## Ni7Sn2SiP2 (space group I4/mmm)
DFT-r2SCAN results
minimum nickel–phosphorus bond distance d_min: 2.16 Å
dNN(Ni–Ni): 2.46 Å
minimum nickel–silicon bond distance d_min: 2.46 Å
minimum nickel–tin bond distance d_min: 2.56 Å

## H-type La2Si2O7, As at the Si position (As_Si), on the 2i (0.16, 0.81, 0.09) site
r2SCAN with HSE06 band edges results
transition level ε(+/−) measured from the VBM: 3.71 eV
transition level ε(+/−) measured down from the CBM: 3.13 eV
transition level ε(−/3−) measured from the VBM: 5.17 eV
transition level ε(−/3−) measured down from the CBM: 1.67 eV

## Ni2Au (space group P-3m1)
OFR2 results
DOS within ~0.4 eV of EF: 1.167 states/eV per atom
spin polarisation of the electronic states near the Fermi level: -65.19 %
maximum local spin moment: 0.649 μB

## Li3Au4Al (space group I4/mmm)
DFT-r2SCAN results
formation energy: -0.55 eV per atom

## La8AuAl2 (space group C2/m)
DFT-r2SCAN results
Al 3p orbital occupancy per atom: 2.1
occupied Al 3p band center relative to the Fermi level: -1.40 eV

## C14H17N3O5 (space group P-1)
r2SCAN+rVV10 results
mean atoms-in-molecules (AIM) charge on C: 0.47 e
mean atoms-in-molecules (AIM) charge on H: 0.22 e
mean atoms-in-molecules (AIM) charge on O: -1.24 e
mean atoms-in-molecules (AIM) charge on N: -1.34 e

## W4Al11 (space group P-1)
DFT-r2SCAN results
imaginary part of the interband dielectric function at 3 eV: 18
imaginary part of the interband dielectric function at 5 eV: 18

## AlAsSe3 (space group C2/m)
r2SCAN+rVV10 results
average vibrational frequency of the aluminum atoms: 291 cm-1
average vibrational frequency of the arsenic atoms: 161 cm-1
average vibrational frequency of the selenium atoms: 139 cm-1

## Sc2InS (space group P6_3/mmc)
PET-OMat-S (machine-learned potential) results
B0: 71 GPa

## zinc-blende InN
PET-MAD-S 1.6 (machine-learned potential) results
orientation-averaged phonon thermal conductivity at 300 K: 111.2 W m⁻¹ K⁻¹
average lattice thermal conductivity of the isotopically pure crystal at 300 K: 112.5 W m⁻¹ K⁻¹
measured: InN (P63mc): thermal conductivity = 1.2 W/(cm K)

## 1T-NbTe2 (space group P-3m1)
r2SCAN+rVV10 results
magnetic moment per atom: 0.00 Bohr magnetons per atom

## Fe2S3N (space group C2/m), C2/m order with 50% unlike pairs
DFT-r2SCAN results
formation energy: -0.16 eV per atom

## YbFeOSe (space group P63mc)
DFT-r2SCAN results
magnitude of the spin contribution to the iron magnetic moment in the presence of SOC: 2.81 μB

## Y3Mg3PdPt2 (space group P-62m)
DFT-r2SCAN results
Re εr at 633 nm wavelength: -4.6
optical dielectric constant (imaginary part, 633 nm): 16

## Y3CBi (space group Cmcm)
DFT-r2SCAN results
elastic constant C11: 118 GPa
elastic constant C12: 47.2 GPa
elastic constant C13: 58.2 GPa
elastic constant C22: 93.7 GPa
elastic constant C23: 53.9 GPa
elastic constant C33: 154 GPa

## K7O2IBr2 (space group I4/mmm)
r2SCAN+rVV10 results
ab-plane hole mass: 1.3 m_0

## LiFe2(PO4)3 (space group R-3)
r2SCAN+U results
largest local moment: 3.96 μB
volume magnetization μ0M: 0.00 T
energy by which FM order is favored over the best competing order: -2.2 meV per magnetic atom

## Y6CrSb2 (space group P-62m)
r2SCAN+rVV10 results
calculated band gap with SOC: 0.00 eV

## Heusler Mn2VAl
HSEsol results
site-resolved spin magnetic moment of Mn: 3.79 μB
site-resolved spin magnetic moment of V: 2.39 μB
measured: ordered moment = 1.5 μB (for Mn, give or take 0.3, by neutron diffraction), ordered moment = 0.9 μB (for V, by neutron diffraction)

## ZrRh4Zn2Ge (space group P4/mmm)
DFT-r2SCAN results
imaginary part of the interband dielectric function at 0.5 eV: 16
imaginary part of the interband dielectric function at 0.75 eV: 44
imaginary part of the interband dielectric function at 1 eV: 28
imaginary part of the interband dielectric function at 1.25 eV: 25
imaginary part of the interband dielectric function at 1.5 eV: 25
imaginary part of the interband dielectric function at 2 eV: 22

## Sr4GaRuO8 (space group Cmmm), T/K = 300
DFT-r2SCAN results
phonon thermal conductivity: 4.7 W m⁻¹ K⁻¹
isotopically pure lattice thermal conductivity: 4.7 W m⁻¹ K⁻¹
lattice contribution to the thermal conductivity with 100 nm grains: 3.5 W m⁻¹ K⁻¹
thermal diffusivity α (lattice only): 1.9 mm²/s
isochoric heat capacity per unit volume: 2.51 MJ/(m³ K)
heat-capacity-weighted anharmonic linewidth-to-frequency ratio in percent: 2.7

## C20H16N2O (space group P-1)
r2SCAN+rVV10 results
me*: 16.00 m_0

## SrIrCoB2 (space group I-4m2), (100) surface, 5.6 Å film
HSE12s results
calculated bandgap energy: 0.00 eV

## Ca2YFe4SbO12 (space group P-1)
r2SCAN+U results
magnetic moment per atom: 0.50 Bohr magnetons per atom

## HgIn4P4S (space group R3m), Cd at the In position (Cd_In) (site 2 of 4), 1/16 substitution
DFT (LDA) results
remark: doubtful: it includes the strain energy of another functional's geometry
energy of substitution: 1.12 eV

## Ba2RhPtZn6 (space group Fm-3m)
DFT-r2SCAN results
CIELAB lightness L*: 67
CIELAB red-green coordinate a*: 3
CIELAB b* (+ yellow, − blue): -10
CIE 1976 a,b chroma: 11

## Au3Sn5Sb (space group P2/m)
DFT-r2SCAN results
maximum ρλ over the transport axes: 36.4 ×10⁻¹⁶ Ω m²

## RbAgSe4 (space group P212121)
r2SCAN+rVV10 results
√⟨u²⟩ per Cartesian component for Rb at 298 K: 0.170 Å
√⟨u²⟩ per Cartesian component for Ag at 298 K: 0.167 Å
√⟨u²⟩ per Cartesian component for Se at 298 K: 0.146 Å

## Ni15RhAl4 (space group P4/mmm)
DFT-r2SCAN results
Drude plasma frequency: 3.40 eV
rms electron group velocity at EF: 2.64 ×10⁵ m/s
electrical resistivity times electron MFP: 13.3 ×10⁻¹⁶ Ω m²
min. plasma freq.: 2.68 eV
maximum plasma energy ħω_p: 3.71 eV
resistivity–mean free path product along the best axis: 11.3 ×10⁻¹⁶ Ω m²

## SrPuCl6 (space group R-3)
r2SCAN+U results
local magnetic moment on Pu: 3.87 μB

## B2 ZrRu, n-type carriers
HSE06 + spin-orbit coupling results
Seebeck coefficient at 300 K and a carrier concentration of 1e+18 cm⁻³: 5 uV/K
Seebeck coefficient at 300 K and a carrier concentration of 1e+19 cm⁻³: 5 uV/K
Seebeck coefficient at 300 K and a carrier concentration of 1e+20 cm⁻³: 5 uV/K
Seebeck coefficient at 300 K and a carrier concentration of 1e+21 cm⁻³: 5 uV/K

## TiPd (space group P4/mmm), Cu at the Pd position (Cu_Pd), 1/16 substitution
DFT-r2SCAN results
a-axis lattice constant: 2.811 Å
unit-cell parameter c: 3.854 Å
mean distance between the dopant and its 12 nearest neighbours: 2.759 Å
ΔV_atom/V_atom: -0.501 %